compound & symmetry & case & theory & remark & result & experiment \\
\hline
(010) ScIn₂N₃ surface & Immm & t_film = 11.6 Å & SCAN+rVV10 & - & CBM depth below vacuum 3.3 eV & - \\
WRe₂Al & Fm3̄m & - & r2SCAN meta-GGA & - & degree of current spin polarization (negative when minority-spin dominated) 0.00 %; ħω_p (minimum over directions) 5.48 eV; largest principal value of the plasma frequency tensor 5.48 eV; ρλ product 10.4 10⁻¹⁶ Ω m²; ρ × λ (best axis) 10.4 10⁻¹⁶ Ω m²; ρ × λ (worst-case axis) 10.4 10⁻¹⁶ Ω m² & - \\
SrNbO2N & Ima2 & electrons & r2SCAN + spin-orbit coupling & - & thermopower at 600 K for a doping level of 1e+18 cm⁻³ -538 μV K⁻¹; thermopower at 600 K for a doping level of 1e+19 cm⁻³ -342 μV K⁻¹; thermopower at 600 K for a doping level of 1e+20 cm⁻³ -171 μV K⁻¹; thermopower at 600 K for a doping level of 1e+21 cm⁻³ -101 μV K⁻¹ & - \\
InSnMoO6 & P42nm & - & HSE06 hybrid DFT & - & max abs(m) in Mo atomic spheres 0.53 μB & - \\
SrMgIn3 & I-4m2 & neutral Sr vacancy, Sr-rich & r2SCAN meta-GGA & - & E_form 2.6 eV & - \\
SrInGe & C2/m & - & r2SCAN meta-GGA & metallic, and in good metals electrons carry most of the heat & electronic part of the thermal conductivity at 300 K derived from the electrical resistivity via the W–F law 15 W/(m·K); B/G ratio 1.82; longitudinal wave velocity 3.67 km/s; shear sound velocity 2.07 km/s; Debye sound velocity v_D 2.30 km/s; Debye temperature θ_D 228 K; κ_L,min 0.48 W/(m·K) & - \\
Zr₂N₂Te & P3̄m1 & +1.5% [112̄0] uniaxial strain, lateral dimensions fixed & r2SCAN meta-GGA & - & average DOS within approximately ±0.2 eV of the Fermi level 0.109 states/eV per atom; strain energy 2.606 meV atom⁻¹; axial stress under uniaxial loading (tensile positive) 3.452 GPa & - \\
LiBaIn & I4/mmm & - & r2SCAN meta-GGA & - & formation energy per atom -0.4 eV per atom & - \\
manganese aluminum (MnAl) & Pm3̄m & - & DFT-LDA & - & average DOS within approximately ±0.2 eV of the Fermi level 1.080 states/eV per atom; average v_F 2.770 10⁵ m/s; DOS spin polarization near E_F -82.46 %; largest atomic spin magnetic moment 1.677 μB & MnAl (τ, P4/mmm): ordered moment 1.94 μB (for Mn) \\
Ca8MgAu2 & C2/m & - & r2SCAN meta-GGA & - & nearest-neighbour bond length d(Ca–Au) 3.09 Å; nearest-neighbour bond length d(Ca–Mg) 3.42 Å & - \\
Ti₂NiZn & P4/mmm & - & r2SCAN meta-GGA & - & 3d orbital population per Ti atom (occupied states) 3.1; Ti 3d-band center vs. E_F (occupied states) -1.81 eV; 3d orbital population per Ni atom (occupied states) 8.8; Ni 3d-band center vs. E_F (occupied states) -2.53 eV; 3d orbital population per Zn atom (occupied states) 9.9; Zn 3d-band center vs. E_F (occupied states) -7.41 eV & - \\
Hg₂CdZnS₄ & I4̄2m & point defect La_Hg, in the growth limit that most favours this defect & r2SCAN with HSE06 band edges & - & E_f(q = +1, E_F = E_VBM) 0.20 eV; E_f(q = 0, E_F = E_VBM) 1.56 eV & - \\
SrAuIn₆ & P4/mmm & - & the Boltzmann equation for a metal (r2SCAN, scaled by Ziman's formula, with PBEsol's spin-orbit correction) & - & ρ_ph(77 K) from Ziman's formula (r2SCAN, with any SOC correction) 5.30 micro-ohm cm & - \\
Y₃Mg₃CuGaAl & P6̄ & - & r2SCAN meta-GGA & - & nearest-neighbour bond length d(Mg–Cu) 2.79 Å; nearest-neighbour bond length d(Mg–Ga) 2.85 Å; nearest-neighbour bond length d(Mg–Al) 2.87 Å; nearest-neighbour bond length d(Y–Cu) 3.04 Å & - \\
IrAgZn2 & Fm-3m & - & r2SCAN meta-GGA & - & C_abs/V of a small sphere in water (400–700 nm) 26 μm²/μm³; C_abs/V of a small sphere in water (700–1350 nm) 4.7 μm²/μm³ & - \\
Sr₂₁In₈Pb₇ & Fm3̄m & - & r2SCAN meta-GGA & - & indium electric field gradient (V_zz) -5.35 ×10²¹ V/m²; (V_xx − V_yy)/V_zz at the In site 0.00; size of the In NMR quadrupolar coupling C_Q 99.8 MHz; highest ν_NQR(In) 16.6 MHz & - \\
GeSeS & Cc & - & r2SCAN+rVV10 & - & formation energy per atom -0.3 eV per atom & - \\
VCo₃ & P6₃/mmc & +1.5% isotropic strain within the (0001) plane & MS0 & - & average DOS within approximately ±0.4 eV of the Fermi level 0.637 states/eV per atom & - \\
HfZn3 & Cmcm & - & r2SCAN meta-GGA & - & absorptive part of the interband relative permittivity at 3 eV 14; absorptive part of the interband relative permittivity at 5 eV 12 & - \\
Zr₂SeS₃ & C2/m & - & r2SCAN+rVV10 & - & electron m* at 11° relative to the c axis 0.37 m_0; electron effective mass along b 0.56 m_0; effective electron mass at 11° to the a* axis 0.84 m_0 & - \\
YCo₆Si₄ & P6̄m2 & - & r2SCAN meta-GGA & - & net magnetic moment μ 0.0 Bohr magnetons per atom & - \\
BaYAuS₃ & Cmcm & point defect V_Y & r2SCAN with HSE06 band edges & further charges may be stable; By its imaginary polar vibration the perfect crystal would distort at 0 K, and these numbers are for the undistorted form & (+/-) CTL above the VBM 0.17 eV; (+/-) CTL below the CBM 2.31 eV; (-/2-) CTL above the VBM 0.47 eV; (-/2-) CTL below the CBM 2.01 eV; (2-/3-) CTL above the VBM 0.74 eV; (2-/3-) CTL below the CBM 1.74 eV & - \\
dizinc titanate (Zn₂TiO₄) & P4₃22 & point defect Oᵢ, in the growth limit that most favours this defect & r2SCAN with HSE06 band edges & - & E_f(q = 0, E_F = E_VBM) 2.86 eV; E_f(q = -1, E_F = E_VBM) 5.52 eV; E_f(q = -2, E_F = E_VBM) 8.48 eV & - \\
C12H6N4 & C2/c & - & r2SCAN+rVV10 & - & atomic volume 11 Å3/atom & volume 11.37 Å³/atom (293 K, diffraction) \\